First-principles data

1. CsAu [Pm-3m], under biaxial strain of -1.2% in the (110) plane: DFT-PBEsol cell volume per atom 35 A^3/atom [experiment: unstrained CsAu (Pm-3m): volume = 38.60 Å³/atom (293 K, diffraction)]
2. MnRu [Pm-3m]: DFT (r2SCAN) cell volume per atom 13 A^3/atom
3. Na<sub>3</sub>NiO<sub>4</sub> [Pmn2<sub>1</sub>]: r2SCAN+U cell volume per atom 12 A^3/atom
4. NaYSe2 [R-3m], -2.4% biaxial strain in the (0001) plane: revPBE cell volume per atom 26 A^3/atom
5. Fe5Co3Ni2 [Cmmm], -1% biaxial strain in the (001) plane: SevenNet-l3i5 (machine-learned potential) cell volume per atom 11 A^3/atom
6. CsAgPo [P4/nmm]: DFT-PBEsol cell volume per atom 36 A^3/atom
7. Li<sub>3</sub>La<sub>2</sub>Bi<sub>3</sub> [R-3m]: r2SCAN+rVV10 cell volume per atom 27 A^3/atom
8. Pt<sub>2</sub>Si [I4/mmm], under biaxial strain of +0.5% in the (001) plane: MACE-MPA-0 (machine-learned potential) cell volume per atom 16 A^3/atom [experiment: unstrained Pt2Si (I4/mmm): volume = 15.49 Å³/atom (diffraction)]
9. TaO<sub>2</sub>(ClO<sub>2</sub>) [P2<sub>1</sub>]: DFT (r2SCAN) cell volume per atom 15 A^3/atom
10. CuAlTe2 [I-42d]: hybrid DFT (HSE06) cell volume per atom 28 A^3/atom
11. RbBiF6 [P42/m]: DFT (r2SCAN) cell volume per atom 19 A^3/atom [experiment: RbBiF6 (R-3): volume = 16.93 Å³/atom (diffraction)]
12. CsAgCl<sub>3</sub> [I4/mmm]: DFT-PBE cell volume per atom 30 A^3/atom [experiment: volume = 28.23 Å³/atom (diffraction)]
13. alpha-Zr<sub>2</sub>N<sub>2</sub>S: DFT-PBE cell volume per atom 15 A^3/atom [experiment: volume = 14.43 Å³/atom (diffraction)]
14. Ba<sub>3</sub>W<sub>2</sub>O<sub>9</sub> [R-3m]: DFT (r2SCAN) cell volume per atom 14 A^3/atom [experiment: Ba3W2O9 (R-3c): volume = 14.80 Å³/atom (diffraction)]
15. Ca<sub>3</sub>(CN<sub>2</sub>)Te<sub>2</sub> [C2/m]: r2SCAN+rVV10 cell volume per atom 23 A^3/atom
16. CaCN<sub>2</sub> [R-3m]: PET-OMAD-S (machine-learned potential) cell volume per atom 14 A^3/atom [experiment: volume = 14.54 Å³/atom (diffraction)]
17. LiAlSi<sub>2</sub>N<sub>4</sub> [Cmc2<sub>1</sub>]: DFT (r2SCAN) cell volume per atom 10 A^3/atom
18. Li<sub>2</sub>MgZn [Fm-3m]: DFT (r2SCAN) cell volume per atom 17 A^3/atom
19. CaPb<sub>2</sub>F<sub>6</sub> [Immm]: DFT-PBEsol cell volume per atom 16 A^3/atom
20. GaN, under biaxial strain of -2% in the (0001) plane: DFT-PBEsol cell volume per atom 11 A^3/atom [experiment: unstrained GaN (P63mc): volume = 11.52 Å³/atom (diffraction)]
21. NaLiO [F-43m]: DFT-PBE cell volume per atom 12 A^3/atom
22. PbAcN [C2/m]: r2SCAN+rVV10 cell volume per atom 25 A^3/atom
23. L21 Au<sub>2</sub>TiIn: DFT (r2SCAN) cell volume per atom 18 A^3/atom [experiment: volume = 17.38 Å³/atom (diffraction)]
24. TaRuCo<sub>2</sub> [P4/mmm]: SevenNet-l3i5 (machine-learned potential) cell volume per atom 13 A^3/atom
25. Ta<sub>4</sub>Nb<sub>2</sub>FeNi<sub>2</sub> [I4/mcm]: DFT (r2SCAN) cell volume per atom 15 A^3/atom
26. Ta2VRe3 [P63/mmc]: DFT (r2SCAN) cell volume per atom 16 A^3/atom
27. WTaCSi [P3m1]: PET-MAD-S 1.6 (machine-learned potential) cell volume per atom 13 A^3/atom
28. ZnCo<sub>4</sub>O<sub>8</sub> [F-43m]: DFT (r2SCAN) cell volume per atom 10 A^3/atom
29. CaRu<sub>2</sub>P<sub>2</sub> [I4/mmm]: DFT (r2SCAN) cell volume per atom 16 A^3/atom
30. zinc-blende ZnS: r2SCAN+D3(BJ) cell volume per atom 19 A^3/atom [experiment: volume = 19.84 Å³/atom (diffraction)]
31. CdTl<sub>2</sub>In [Fm-3m]: DFT (r2SCAN) cell volume per atom 27 A^3/atom
32. Nb<sub>2</sub>AlC MAX phase: SevenNet-0 (machine-learned potential) cell volume per atom 15 A^3/atom